DFT results

Calculations on LaSiO3F [P-62c] with r2SCAN meta-GGA yield a mean atomic volume of 13 Å3/atom. Measurements on it find a volume of 13.15 Å³/atom (diffraction).
With DD-RSH-CAM, we obtain for barium-site lanthanum (LaBa) in BaAgAs [P63/mmc] a donor level (+1/0) above Ev of 0.70 eV and a donor level (+1/0) below Ec of 0.00 eV.
With r2SCAN meta-GGA, we obtain for Cu4Au2Zn [I4/mmm] a plasma energy of 5.89 eV, a vF,rms of 8.33 ×10⁵ m/s, a bulk resistivity × electron mean free path of 12.7 ×10⁻¹⁶ Ω m², a lowest plasma frequency ωp of 5.41 eV, a ħω_p (max) of 6.12 eV and a ρλ product along the best axis of 12.1 ×10⁻¹⁶ Ω m².
With r2SCAN meta-GGA, we obtain for Ba4MgSbO8 [Cmmm] a density of states at the Fermi level with spin-orbit coupling of 0.30 per eV per atom.